When Sr4TeSe3 (Pm-3m) is calculated with LDA (VWN), the calculated energy gap is 1.85 eV. We ran DFT-PBEsol on orthorhombic Zr2LaNaO6 (Imm2) and found that its calculated energy gap is 3.78 eV. When Ti4NbN5 (I4/m) is calculated with DFT-r2SCAN, the calculated energy gap is 0.00 eV. We ran DFT-HSE06 on tetragonal Sn2CsIBr4 (I4/mcm) and found that its calculated energy gap is 2.48 eV. When rhombohedral NbHf2HS6 (R3m) is calculated with DFT-HSE06, the calculated energy gap is 1.54 eV. When layered alpha-lithium aluminate (at 3 GPa) is calculated with GW (G0W0 from PBE), the calculated energy gap is 9.49 eV. When PbFCl-type calcium hydride bromide is calculated with DFT-HSE06, the calculated energy gap is 5.37 eV. We ran GW (G0W0 from r²SCAN) on orthorhombic indium sulfide bromide (Pmn21) and found that its calculated energy gap is 3.55 eV. When calcite-type GaBO3 (R-3c) (+2.4% biaxial strain in the (0001) plane) is calculated with DFT (LDA), the calculated energy gap is 3.70 eV. When Tl3VSe4 (I-43m) is calculated with DD-r²SCANH with spin-orbit coupling, the calculated energy gap is 2.37 eV. When tetragonal lithium indium oxide (110) (7.7 Å thick film) is calculated with HSE06@PBE, the calculated energy gap is 2.83 eV. Experiment gives bulk LiInO2 (tetragonal, I41/amd) a band gap of 4.0 eV (powder, UV-vis diffuse reflectance). When Rb2PbSnPo4 (I-42m) is calculated with r²SCAN+rVV10, the calculated energy gap is 0.17 eV. We ran DFT-HSE06 on monoclinic VZn3SiN5 (P21) and found that its calculated energy gap is 3.31 eV. We ran G0W0 with spin-orbit coupling on RbCl3 (Pnnm) and found that its calculated energy gap is 5.59 eV. When rutile-type tungsten dioxide is calculated with DFT-HSE06, the calculated energy gap is 0.00 eV. We ran r²SCAN+rVV10 on K2Li2Be3F10 (Fdd2) and found that its calculated energy gap is 7.87 eV. We ran DFT-r2SCAN on CdZnSSe (P3m1) (on the lattice of HgZnSSe) and found that its calculated energy gap is 1.11 eV. Experiment gives Cd0.5Zn0.5S0.5Se0.5 (wurtzite, P63mc) a band gap of 2.45 eV (film, 300 K, optical transmission). When rhombohedral lead tellurite (R3m) is calculated with DFT-HSE06, the calculated energy gap is 2.76 eV. When B11 AgZr (at 9 GPa) is calculated with DFT-PBEsol, the calculated energy gap is 0.00 eV. When rhombohedral HfAs2Se2 (R-3m) is calculated with DFT-HSE06, the calculated energy gap is 0.00 eV. We ran DFT-HSE06 on tetragonal Li7ONS (I4mm) and found that its calculated energy gap is 3.18 eV. When Pt2Si (I4/mmm) (at 2.5 GPa) is calculated with DFT-r2SCAN, the calculated energy gap is 0.00 eV. When CsCl-type CoTi is calculated with r²SCAN+rVV10, the calculated energy gap is 0.00 eV. In the lab, CoTi (Pm-3m) shows a band gap of 0 eV (a metal, no gap). When cubic cesium auride (Pm-3m) (-2.4% (110) biaxial strain) is calculated with RPBE+D3, the calculated energy gap is 1.29 eV. When unstrained CsAu (CsCl type, Pm-3m) is measured, the optical gap is 2.6 eV (298 K).